With DFT (LDA), we obtain for Sc substituting for Hf in HfTe2 (P63mc) (1 in 8) a density of states within about 0.4 eV of the Fermi level of 0.242 states/eV per atom.
Calculations on Ta2Sn3S3Se7 (P3m1) with r2SCAN+rVV10 yield a density of states within about 0.4 eV of the Fermi level of 0.279 states/eV per atom.
Calculations on W₂FePt₉ (P4/mmm) with BLYP yield a density of states within about 0.4 eV of the Fermi level of 1.056 states/eV per atom, a spin polarisation near the Fermi level of -34.08 % and a largest spin moment on one atom of 3.076 μB.
With BLYP, we obtain for Sr₂CuO₃ (Immm) a density of states within about 0.4 eV of the Fermi level of 0.128 states/eV per atom.
With DFT (r2SCAN), we obtain for Si_{Al} (site 2 of 3) in SrGa₂Al₆ (P4/mmm) (1 of 24 replaced) a density of states within about 0.4 eV of the Fermi level of 0.409 states/eV per atom.
Calculations on BaFeO₂H (P4/mmm) (up-up-down spin configuration) with DFT-PBEsol yield a density of states within about 0.4 eV of the Fermi level of 0.376 states/eV per atom, a spin polarisation near the Fermi level of -8.77 % and a largest spin moment on one atom of 2.665 μB.
Calculations on Ge₆Si₅C₃ (Cm) (at 8 GPa) with DFT-PBEsol yield a density of states within about 0.4 eV of the Fermi level of 0.108 states/eV per atom.
With MS-B86bl, we obtain for CaCuO₂ (Cmcm) a density of states within about 0.4 eV of the Fermi level of 0.173 states/eV per atom.
With DFT-PBEsol, we obtain for Cu substituting for Ir in IrNi2Ge (P4/mmm) (1 in 8) a density of states within about 0.4 eV of the Fermi level of 0.810 states/eV per atom.
Calculations on Ca_{Sr} in SrMgPtGa₂ (C2) (1 of 5 replaced) with BEEF-vdW yield a density of states within about 0.4 eV of the Fermi level of 0.517 states/eV per atom.
With LDA (VWN), we obtain for Ni₃PdCd₈ (Pm-3m) (remark: doubtful) a density of states within about 0.4 eV of the Fermi level of 0.452 states/eV per atom.
With DFT (LDA), we obtain for ordered Ta₀.₂₅Nb₀.₇₅Pd₂ (Immm) a density of states within about 0.4 eV of the Fermi level of 0.670 states/eV per atom.
With DFT (r2SCAN), we obtain for a neutral Si-on-Mg antisite in BaMg2AgSi (I4mm) (25-atom cell) a density of states within about 0.4 eV of the Fermi level of 0.394 states/eV per atom.
With DFT (r2SCAN), we obtain for Ni₂CoCuIn₈ (P422) (keeping the Ni₂AgCuIn₈ lattice) a density of states within about 0.4 eV of the Fermi level of 0.580 states/eV per atom, a shear modulus (Hill average) of 18.93 GPa, a Young's modulus (Hill average) of 51.31 GPa, an elastic constant C11 of 96.64 GPa, an elastic constant C12 of 48.21 GPa and an elastic constant C13 of 46.08 GPa.
With vdW-DF-cx, we obtain for a neutral Te-on-Se antisite (next to 2 Hf and 1 Ta) in HfTaSe2Te2 (P-1) (24-atom cell) a density of states within about 0.4 eV of the Fermi level of 0.480 states/eV per atom.
Calculations on gamma2-CoZn₁₃ with HSEsol yield a density of states within about 0.4 eV of the Fermi level of 0.164 states/eV per atom.
Calculations on Ta₃InB₂ (P6₃/mmc) with DFT (r2SCAN) yield a density of states within about 0.4 eV of the Fermi level of 0.277 states/eV per atom.
With HSEsol, we obtain for Al_{Zn} (site 1 of 2) in La₅Zn₃ (P4/mmm) (1 of 12 replaced) a density of states within about 0.4 eV of the Fermi level of 0.802 states/eV per atom.
Calculations on Pd2B (I4/mcm) with PBEsol+SOC yield a density of states within about 0.4 eV of the Fermi level of 0.395 states/eV per atom.
Calculations on Mn_{Sn} in Ta₃Sn (Pm-3n) (1 of 8 replaced) with TM yield a density of states within about 0.4 eV of the Fermi level of 0.952 states/eV per atom.
With r2SCAN+SOC, we obtain for SrAgF₄ (I4/mcm) (keeping the CaAgF₄ lattice) a density of states within about 0.4 eV of the Fermi level of 0.458 states/eV per atom.
With DFT-PBEsol, we obtain for Ru₄NiCu₃Al₈ (Amm2) (+1% biaxial strain in (010), no Poisson relaxation) a density of states within about 0.4 eV of the Fermi level of 0.357 states/eV per atom, an energy relative to the unstrained cell of 3.004 meV/atom and a mean in-plane stress, positive in tension of 3.771 GPa.
Experiment gives UGa3 (Pm-3m) an ordered moment of 0.74 μB (for U, neutron diffraction). Calculations on UGa₃ (P4/mmm) with DFT (r2SCAN) (remark: not the ground state) yield a density of states within about 0.4 eV of the Fermi level of 0.637 states/eV per atom, a highest zone-centre vibration of the computed cell of 182.7 cm⁻¹ and a largest spin moment on one atom of 2.228 μB.
Calculations on Sc2HfZrRh12 (I4/mmm) with DFT (r2SCAN) yield a density of states within about 0.4 eV of the Fermi level of 0.873 states/eV per atom.
With DFT (r2SCAN), we obtain for HfCuSn (I4/mmm) a density of states within about 0.4 eV of the Fermi level of 0.349 states/eV per atom.
Calculations on Ir₇Rh₃ (P-1) with HSEsol yield a density of states within about 0.4 eV of the Fermi level of 0.751 states/eV per atom.
Calculations on neutral Vac_{Rh} in ScRhCu₂ (P4/mmm) (32-atom simulation cell) with hybrid DFT (HSE06) yield a density of states within about 0.4 eV of the Fermi level of 0.257 states/eV per atom.
Calculations on Hf substituting for Nb in ZrNb2P (Cmcm) (1 in 12) with r2SCAN+SOC yield a density of states within about 0.4 eV of the Fermi level of 0.521 states/eV per atom.
With MVS, we obtain for Ba_{La} (next to 12 Ge) in La₂IrGe₃ (P6/mmm) (1 of 8 replaced) a density of states within about 0.4 eV of the Fermi level of 0.410 states/eV per atom.
Calculations on NbIr (P4/mmm) with DFT-PBEsol yield a density of states within about 0.4 eV of the Fermi level of 0.821 states/eV per atom.
With DFT (r2SCAN), we obtain for Cu₅Au₅Sn₂ (P2) (at 2.5 GPa) a density of states within about 0.4 eV of the Fermi level of 0.274 states/eV per atom.
Calculations on a neutral Al interstitial in Zr3AlS (Cmcm) (30-atom cell) with DFT-PBEsol yield a density of states within about 0.4 eV of the Fermi level of 0.656 states/eV per atom.